{"formula": "GeP₃", "sg": "R3̄m", "xc": "HSE06 + spin-orbit coupling", "relaxation-time-normalized electrical conductivity of the undoped crystal parallel to the a axis at 300 K [×10¹⁸ per Ω m s]": 330, "relaxation-time-normalized electrical conductivity of the undoped crystal parallel to the a axis at 600 K [×10¹⁸ per Ω m s]": 330, "relaxation-time-normalized electrical conductivity of the undoped crystal parallel to the a axis at 900 K [×10¹⁸ per Ω m s]": 330, "undoped electrical conductivity over relaxation time along the c axis at 300 K [×10¹⁸ per Ω m s]": 590, "undoped electrical conductivity over relaxation time along the c axis at 600 K [×10¹⁸ per Ω m s]": 580, "undoped electrical conductivity over relaxation time along the c axis at 900 K [×10¹⁸ per Ω m s]": 580}
{"formula": "SrPt₂AlGe", "sg": "P4/nmm", "xc": "r2SCAN meta-GGA", "bulk modulus B0 [GPa]": 105}
{"formula": "La2Zr2O7", "sg": "C2/m", "case": "-3% biaxial strain in the (001) plane", "xc": "DFT (PBEsol)", "electron effective mass [m₀]": 0.55}
{"formula": "Ag2CuSnSe4", "sg": "I-4", "case": "Fe substituting for Cu, 1 in 4", "xc": "HSE06 hybrid DFT", "net spin magnetic moment per cell [μ_B]": 3.972, "max. atomic spin moment ms [μ_B]": 3.846}
{"formula": "Sr₂Ni₄GeSi", "sg": "P3̄m1", "xc": "r2SCAN meta-GGA", "CIE L*": 73, "CIE a*": 0.00, "yellowness (b*)": -2, "C* value in CIELAB color space": 2}
{"formula": "zinc-blende BeSe", "sg": "F4̄3m", "expt.": "electronic permittivity 6.1", "xc": "DFT (PBEsol)", "ε∞ (isotropic average)": 6.113, "n_avg (long-wavelength limit, mean over directions)": 2.472, "birefringence n∥ − n⊥ relative to the optic axis": 0.000}
{"formula": "film of I4/m Zr₅Te₄(100) on Fm3̄m SrS(100), fit 2", "xc": "r²SCAN+rVV10", "minimum distance across the interface d_min [angstrom]": 2.67, "interface dipole [eV]": 0.852}
{"formula": "Y₂Au₂Sn", "sg": "P4/mbm", "xc": "r2SCAN meta-GGA", "ħω_p [eV]": 4.35, "rms band velocity at the Fermi level [×10⁵ m/s]": 6.97, "λ × ρ0 [×10⁻¹⁶ Ω m²]": 18.9, "min. plasma freq. [eV]": 3.08, "maximum plasma frequency [eV]": 6.15, "resistivity–mean free path product along the best axis [×10⁻¹⁶ Ω m²]": 9.32}
{"formula": "Th₂S₂SeH₂", "sg": "R3̄m", "case": "2D sheet, 1 layer", "xc": "optB86b-vdW", "remark": "doubtful: it includes the strain energy of another functional's geometry", "formation energy from the elements [eV per atom]": -1.5}
{"formula": "BeCdGeO₄", "sg": "I4̄", "case": "substitutional In on the Ge site (InGe), 1 in 5", "xc": "HSE06 hybrid DFT", "calculated largest energy gap near the Fermi level [eV]": 2.946, "calculated HOMO-LUMO energy gap ΔEHL [eV]": 0.554, "net spin magnetic moment per cell [μ_B]": 1, "max. atomic spin moment ms [μ_B]": 0.186}
{"formula": "MgZn", "sg": "Cmcm", "expt.": "MgZn (phase not stated): formation enthalpy -17.6 kJ/mol", "xc": "r2SCAN meta-GGA", "formation energy from the elements [eV per atom]": -0.1}
{"formula": "WNi2Rh", "sg": "Pmmn", "xc": "r2SCAN meta-GGA", "ħω_p [eV]": 3.43, "rms band velocity at the Fermi level [×10⁵ m/s]": 2.42, "λ × ρ0 [×10⁻¹⁶ Ω m²]": 12.0, "min. plasma freq. [eV]": 2.77, "maximum plasma frequency [eV]": 4.11, "resistivity–mean free path product along the best axis [×10⁻¹⁶ Ω m²]": 8.88}
{"formula": "A15 Ti₃Pt", "xc": "TM", "density of states N(E) averaged over approximately EF ± 0.2 eV [states/eV per atom]": 1.242}
{"formula": "AlB3N4", "sg": "P-43m", "case": "temperature: 300", "xc": "Boltzmann equation in r²SCAN", "isotropic average of the lattice thermal conductivity tensor at 300 K (Boltzmann transport, r2SCAN meta-GGA) [W m-1 K-1]": 127.16, "smallest principal value of the lattice thermal conductivity tensor at 300 K calculated with the r²SCAN functional [W m-1 K-1]": 127, "κL anisotropy (max/min) at 300 K from the r²SCAN phonon BTE": 1.00, "average frequency-normalised phonon linewidth at 300 K (Boltzmann transport, r2SCAN) [%]": 0.25, "fraction of the phonon thermal conductivity carried by interband tunneling at 300 K (r2SCAN BTE) [%]": 0.37}
{"formula": "non-crystalline Si-Zr-Ge-O (cation ratio Si:Zr:Ge = 61:21:18)", "xc": "r²SCAN+rVV10", "remark": "a learned potential made the glass; this method failed its lab check; its conductivities tend to be low", "Allen-Feldman thermal conductivity at 100 K [W m-1 K-1]": 0.380, "Allen-Feldman thermal conductivity at 150 K [W m-1 K-1]": 0.495, "Allen-Feldman thermal conductivity at 200 K [W m-1 K-1]": 0.571, "Allen-Feldman thermal conductivity at 250 K [W m-1 K-1]": 0.625, "Allen-Feldman thermal conductivity at 400 K [W m-1 K-1]": 0.725, "Allen-Feldman thermal conductivity at 500 K [W m-1 K-1]": 0.762}
{"formula": "Mg₃IrAl₃Ge₂", "sg": "P6̄2m", "xc": "r2SCAN meta-GGA", "unscreened Drude plasma frequency ħω_p [eV]": 5.26, "lowest of the three principal unscreened plasma energies [eV]": 5.04, "lowest volume plasmon energy Ep [eV]": 16.65, "solar absorptance at zero transmittance [%]": 46, "visible transmittance T_vis at a film thickness of 10 nm [%]": 21, "energy width ΔE of the hyperbolic window [eV]": 0.00}